Computed values

According to r2SCAN, NiAs-type NbS has an enthalpy of formation of -1.07 eV atom⁻¹.
According to PBEsol, a (110) film of MnCoAl2 (about 8 Å thick) has a calculated band-gap energy of 0.00 eV.
According to r2SCAN, rhombohedral K4HgAs2 (R-3m, No. 166) has a density ρ of 3.16 g cm⁻³, an energy above the lowest-energy combination of other phases of -84 meV/atom and a cohesive energy (E_coh) of 1.94 eV atom⁻¹.
At the PBEsol level, LiIrPtIn4 (P4/mmm) shows a ρ(300 K) for 8 nm × 8 nm wire of 20.3 μΩ-cm.
According to r2SCAN+rVV10, monoclinic Nb2S4IBr3 (Cm, No. 8) has an atomic volume of 24.5 Å³ per atom.
According to HSE06, cubic Mg3SiO (Pm-3m, No. 221) has an atomic volume of 14.7 Å³ per atom.
At the r2SCAN+rVV10 level, monoclinic BiSc2S3Br3 (P21/m, No. 11) shows a magnetic moment per atom of 0.00 μ_B/atom.
At the HSE06 level, trigonal B3As2N (P3m1, No. 156) shows a calculated band-gap energy of 0.38 eV.
According to HSE06+D3, CuInGeSe4 (I-4) has an enthalpy of formation of -0.45 eV atom⁻¹.
According to optB86b-vdW, Si2O3Cl2 (P321) has a calculated band-gap energy of 5.61 eV.
According to a Pourbaix diagram (r2SCAN, with tabulated energies of ions and oxides), MnAl6 (Cmcm) (pH: 7) has an aqueous decomposition free energy ΔG_pbx at 0 V and pH 7 of 4.06 eV atom⁻¹ and an atomic fraction lost to dissolution or gas evolution at pH 7 and 0 V (excluding O and H) of 14 %.
According to PBE, tetragonal Ca2MnVO6 (P4/mmm, No. 123) has a density ρ of 4.298 g cm⁻³, a mean nearest-neighbour distance of 2.033 angstrom, a unit-cell parameter a of 3.808 angstrom, a c-axis lattice parameter of 7.512 angstrom and an average of the 6 shortest interatomic distances from the Mn site of 1.897 angstrom.
According to r2SCAN, tetragonal Nb2MoSn (P42/mmc, No. 131) has a density ρ of 9.32 g cm⁻³, an energy above the lowest-energy combination of other phases of -17 meV/atom, a cohesive energy (E_coh) of 5.63 eV atom⁻¹ and a N(EF) of 0.46 per eV per atom.
According to r2SCAN+rVV10, rhombohedral Li4OsH6 (R-3c, No. 167) has an atomic volume of 8.7 Å³ per atom.
According to r2SCAN+rVV10, orthorhombic CsMgAlSe3 (Cmcm, No. 63) has a magnetic moment per atom of 0.00 μ_B/atom.
At the PBE level, the (001) surface of scheelite HfGeO4 (10.6 Å thick layer) shows an E_surf of 0.89 J/m^2.
At the GFN1-xTB (tight binding) level, trigonal InGaPAs (P3m1, No. 156) ((0001) biaxial strain, ε = -2.4%) shows an atomic volume of 23.6 Å³ per atom.
At the r2SCAN level, monoclinic BiUTaO6 (Pc, No. 7) (remark: the magnetic order is undecided) shows a largest atomic magnetic moment of 1.65 μB, a magnetic polarization J of 0.19 T and an energy gain of the FM state over the most stable alternative spin configuration of 0.0 meV per magnetic atom.
According to r2SCAN+rVV10, tetragonal TiF4 (I4/mmm, No. 139) has a shear modulus of elasticity of 51.5 GPa and an E of 121 GPa.
At the r2SCAN+rVV10 level, rhombohedral EuSnBr4 (R-3m, No. 166) shows a density ρ of 4.73 g cm⁻³, an energy above the lowest-energy combination of other phases of 60 meV/atom, a cohesive energy (E_coh) of 3.49 eV atom⁻¹ and a N(EF) of 0.17 per eV per atom.
At the r2SCAN level, the (100) surface of WTiO4 (Pmma) (7.9 Å film) shows a density of states N(E) averaged over approximately EF ± 0.2 eV of 0.163 states/eV per atom.
According to r2SCAN+U, orthorhombic KTi2F7 (Fmmm, No. 69) has a density ρ of 3.77 g cm⁻³.
At the a learned potential, quasi-harmonic to first order, on a structure that the potential relaxed and DFT didn't level, cubic La4Ir3 (I-43d, No. 220) shows a MLIP-predicted CLTE at T = 300 K, averaged over the three axes of 9.7 ppm/°C, a mean αL (ML potential, 300–1000 K) of 9.8 ppm/°C, an average Grüneisen parameter at 300 K from a machine-learning potential of 1.48, a thermal pressure coefficient αK_T at 300 K (MLIP) of 2.37 MPa/K, a MLIP-predicted coefficient of thermal expansion αa at 300 K of 9.7 ppm/°C and a MLIP-predicted axial thermal expansion coefficient αb at 300 K of 9.7 ppm/°C.
According to r2SCAN+D4, orthorhombic BOF (Pca21, No. 29) has a density ρ of 2.75 g cm⁻³ and an energy above the lowest-energy combination of other phases of -15 meV/atom.
At the r2SCAN level, Y11Mg2Ni6 (Cm) shows an atomic volume of 24.1 Å³ per atom.
At the PBE+D3(BJ) level, NaLiBa6N2 (P-6m2) (remark: doubtful: it includes the strain energy of another functional's geometry) shows an enthalpy of formation of -0.30 eV atom⁻¹.
At the r2SCAN+U+rVV10 level, orthorhombic VCl2 (Pbcm, No. 57) shows a density ρ of 3.12 g cm⁻³ and an energy above the lowest-energy combination of other phases of 153 meV/atom. Measurements on VCl2 (hexagonal, P-3m1) find a density of 3.09 g/cm³.
According to PBE+D3(BJ), a freestanding sheet of monoclinic NbMo2S6 (Cm, No. 8) (2L) has a cleaving energy of 0.64 J/m^2.
At the PBEsol+DMFT at 600 K with a fixed double counting, paramagnetic level, hexagonal TiNiAs (P-62m, No. 189) (double counting: fixed, kelvin: 600) shows a paramagnetic DMFT band gap of 0.0 eV, a mass renormalisation factor within DMFT of 1.3, a Sommerfeld coefficient γ per formula unit from DMFT of 9.5 mJ/(mol K²), a largest long-lived local moment of the paramagnet along a single axis from dynamical mean-field theory of 0.3 μB and a largest instantaneous local magnetic moment along one axis from DMFT of 1.66 μB.
According to SCAN, rock-salt NbC (Fm-3m) has an atomic volume of 11.4 Å³ per atom. Experimentally, it has a volume of 11.16 Å³/atom (diffraction).
At the PBEsol level, trigonal Au2Sb4Te3 (P-3m1, No. 164) (wavelength: 633, thickness: 10) shows a ⟨σ_abs⟩/V over the 400–700 nm band for a small sphere in H₂O of 5.1 μm² per μm³, a ⟨σ_abs⟩/V over the 700–1350 nm band for a small sphere in H₂O of 1.0 μm² per μm³ and an imaginary part of the interband dielectric function averaged over 800–2500 nm of 104.6.
According to a learned potential, on a structure that the potential relaxed and DFT didn't, orthorhombic CsMgMoN3 (Cmc21, No. 36) has an equilibrium volume V0 from ML force field relaxation only (no DFT relaxation) of 14.82 Å³ per atom, an E_f (MLIP energy and geometry, not DFT-relaxed) of -0.452 eV atom⁻¹ and an energy relative to competing phases from a machine-learning potential, on a geometry optimized with the potential but not with DFT of 206 meV/atom.